Formula	Space group	Functional	Curie–Weiss θ [K]	experimental value
alpha-BaV2(P2O7)2	-	r²SCAN+U	1.2	-
Bi4MnSe7	Cm, No. 8	r²SCAN+rVV10	-61	-
C4H4Mn3O10P2	P-1, No. 2	r²SCAN+U+rVV10	-17	-
CaMnGe	P4/nmm, No. 129	r²SCAN	-1880	-
Li2CuW2O8	P-1, No. 2	r²SCAN+U	-6.0	Curie-Weiss temperature = -12 K (roughly, from the susceptibility above 80 K, on a polycrystal)
SrTiVO5	C2/c, No. 15	r²SCAN+U	7.6	-
NiPS3	C2/m, No. 12	r²SCAN	-158	Curie-Weiss temperature = -712 K
V4N3	I4/mmm	r²SCAN	8.1	-